Computed values

Al₂O₃ (space group R3m, rhombohedral) by PET-OMat-S (machine-learned potential) → Tr(κL)/3 at room temperature 14.65 W/mK, lattice thermal conductivity perpendicular to the c axis at room temperature 14.30 W/mK, lattice thermal conductivity in the c direction at room temperature 15.35 W/mK, Tr(κL)/3 at room temperature with zero isotopic mass variance 14.67 W/mK [expt.: Al2O3 (corundum, R-3c): thermal conductivity = 30 W/(m K) (in the basal plane, 298 K); Al2O3 (phase not stated): thermal conductivity = 0.3 W/(cm K) (300 K); Al2O3 (sapphire, R-3c): thermal conductivity = 0.4 W/(cm K), or 40 W/(m K) (single crystal, along c, 300 K)]
B8 BaO by r²SCAN → Tr(κL)/3 at room temperature 4.732 W/mK, lattice thermal conductivity perpendicular to the c axis at room temperature 4.447 W/mK, lattice thermal conductivity in the c direction at room temperature 5.303 W/mK, Tr(κL)/3 at room temperature with zero isotopic mass variance 4.744 W/mK [expt.: BaO (Fm-3m): thermal conductivity = 2.3 W/(m K) (300 K), thermal conductivity = 3 W/(m K) (ceramic, 298 K)]